Computed values

When MgZr2Ir2 (Immm) is calculated with DFT-r2SCAN, the bare conduction-electron plasma energy E_p is 4.11 eV, the lowest principal unscreened plasma frequency is 3.37 eV, the lowest plasmon energy ħω_pl is 11.80 eV, the solar absorptance of an opaque sample is 46 %, the visible light transmission (VLT) through a 10 nm film is 31 % and the width of the hyperbolic frequency range is 0.00 eV. We ran DFT-r2SCAN on Zr2CoH5 (P4/ncc, no. 130) and found that its Re(ε) at 633 nm is 4.5 and its imaginary dielectric function ε_2(633 nm) is 19. We ran DFT-r2SCAN on MgAlBO4 (Pnma) and found that its V/N is 8.6 Å^3/atom. When it is measured, the volume is 8.66 Å³/atom (diffraction). When MgSnBi2 (I-42d, no. 122) is calculated with r2SCAN+rVV10, the mean on-site force constant Φ_ii of Mg is 70 N/m, the mean on-site force constant Φ_ii of Sn is 119 N/m and the mean on-site force constant Φ_ii of Bi is 102 N/m. We ran DFT-r2SCAN on Mg3Pt2Zn4 (P-3m1, no. 164) and found that its average partial charge on magnesium by Bader partitioning is 1.59 e, its average partial charge on platinum by Bader partitioning is -1.99 e and its average partial charge on zinc by Bader partitioning is -0.20 e. When holes in Li7Ge2 (Cmmm) is calculated with r2SCAN + spin-orbit coupling (remark: The undoped crystal's own electrons and holes change the coefficient by 10 μV/K or more up to 10²¹ per cm³ at 300 K, up to 10²¹ at 600 K and up to 10²¹ at 900 K, and the second set's often at heavier doping and lower temperature too. Those values, of which some even have their sign reversed, hang on the overlap, and on giving electrons and holes the same relaxation time. r2SCAN can close a real gap. HSE06 gives these bands no gap), the 600 K Seebeck coefficient when doped to 1e+18 carriers per cubic centimeter is -9 uV/K, the 600 K Seebeck coefficient when doped to 1e+19 carriers per cubic centimeter is -9 uV/K, the 600 K Seebeck coefficient when doped to 1e+20 carriers per cubic centimeter is -9 uV/K and the 600 K Seebeck coefficient when doped to 1e+21 carriers per cubic centimeter is -8 uV/K. When TiCrP8 (C2, no. 5) is calculated with DFT-r2SCAN (remark: doubtful), the total magnetic moment per atom is 0.03 μB per atom. When the (10-1) surface of Ca3Al3N5 (P-1) is calculated with r2SCAN+rVV10 (remark: about 0.5 eV more on a face of like energy), the surface electron affinity (semilocal DFT) is 0.06 eV and the surface semilocal IP is 3.23 eV. We ran DFT-r2SCAN on Ba2Ag3Ga4Sn (P-4m2, no. 115) and found that its unscreened plasma frequency is 4.27 eV, its square root of the mean-square Fermi velocity is 5.98 ×10⁵ m/s, its interconnect figure of merit ρλ is 16.7 ×10⁻¹⁶ Ω m², its minimum plasma frequency is 2.74 eV, its maximum Drude plasma frequency is 4.86 eV and its resistivity–mean free path product along the best axis is 13.1 ×10⁻¹⁶ Ω m². We ran DFT-r2SCAN on Pt2TiAl (Pmmm, no. 47) and found that its modulus of hydrostatic compression is 198 GPa. We ran r2SCAN+rVV10 on C18H12N2O (Pc, no. 7) and found that its nearest-neighbour C–H distance is 1.08 angstrom, its nearest-neighbour C–O distance is 1.23 angstrom, its nearest-neighbour C–N distance is 1.29 angstrom and its d_NN(C–C) is 1.37 angstrom. When R-3m RbLuS2(10-14) on P4mm BaTiO3(110), fit 3 is calculated with r2SCAN+rVV10, the work of separation is 1.03 J/m^2, the shortest nearest-neighbor distance across the interface is 2.13 angstrom and the interface dipole potential is 0.362 eV. We ran r2SCAN+U+rVV10 on Cs2NaVCl6 (Fm-3m, no. 225) and found that its linear pressure coefficient of E_g is -30.7 meV/GPa, its theoretical dE_g/d ln V is 0.84 eV, its theoretical V(∂E_g^dir/∂V) is 0.48 eV, its slope of ln(magnetic moment) vs. ln(volume) is 0.06 and its modulus of hydrostatic compression is 27.3 GPa. We ran DFT-r2SCAN on Pd5AuSb (P4/mmm, no. 123) and found that its ε_2^inter(3 eV) is 11 and its ε_2^inter(5 eV) is 4.4. When Sc6Sn2Si (P-62m, no. 189) is calculated with DFT-r2SCAN, the total magnetic moment per atom is 0.65 μB per atom. When La5Al2 (Ibam, no. 72) is calculated with DFT-r2SCAN, the elastic tensor component C44 is 14.4 GPa, the elastic tensor component C55 is 14.8 GPa and the elastic tensor component C66 is 14.7 GPa. When Be4Si2O7(OH)2 (Cmc21, no. 36) is calculated with vdW-DF3-opt2, the elastic constant C33 is 226 GPa, the elastic constant C44 is 91.9 GPa and the elastic constant C66 is 61.0 GPa. When Y9Sb7O24 (Cmm2, no. 35) is calculated with DFT-HSE06, the theoretical band gap E_g is 3.56 eV. When ordered Ba0.5Sr0.5O2 (Cmmm, no. 65) ((100) in-plane biaxial strain of -1%) is calculated with MACE-MPA-0 (machine-learned potential), the V/N is 16.0 Å^3/atom. We ran r2SCAN + spin-orbit coupling on C7H8BrNO2S (P21/c, no. 14) and found that its hole-band spin splitting is 0.00 meV, its valence-band spin-splitting strength α_v is 0.00 eV Å, its conduction-band spin splitting is 0.00 meV and its conduction-band spin-splitting coefficient α is 0.00 eV Å. We ran the study of adsorption in HSE06 (starting from r2SCAN+rVV10's structures) on the (001) surface of CrP2O7 (P21) and found that its HSE06 adsorption energy of CO is -0.75 eV. We ran DFT-r2SCAN on the (011) surface of Ag4Cd2Al3 (Amm2) and found that its E_surf is 0.73 J/m^2. When ZrVS3Te (P3m1) is calculated with DFT (LDA), the total magnetic moment per atom is 0.17 μB per atom. We ran DFT-HSE06 on a Li_{i} center in monoclinic HfO2 (remark: some electrons of Li_i(-1) may be the host's own) and found that its transition level ε(+/−) measured from the VBM is 5.42 eV and its transition level ε(+/−) measured down from the CBM is 0.27 eV.